{"formula": "ReB2-type RuB₂", "sg": "P6₃/mmc, #194", "case": "uniaxially strained by +1% along [0001]", "experiment": "RuB2 (Pmmn): Sommerfeld coefficient 1.65 mJ/(mol K²) (from 0.085 to 3 K, from the heat capacity, on a polycrystal)", "xc": "PBEsol+DMFT", "electronic heat capacity coefficient γ [mJ/(mol K²)]": 2.745}
{"formula": "C₆H₈Cl₆Cu₂N₄", "sg": "P-1, #2", "xc": "PBEsol+DMFT", "remark": "not the ground state", "electronic heat capacity coefficient γ [mJ/(mol K²)]": 34.35}
{"formula": "VRhCoPt", "sg": "Pmmm, #47", "xc": "PBEsol+DMFT", "electronic heat capacity coefficient γ [mJ/(mol K²)]": 13.264}
{"formula": "Co₂PtGaGe", "sg": "Amm2, #38", "case": "under 6 GPa", "xc": "PBEsol+DMFT", "electronic heat capacity coefficient γ [mJ/(mol K²)]": 43.130}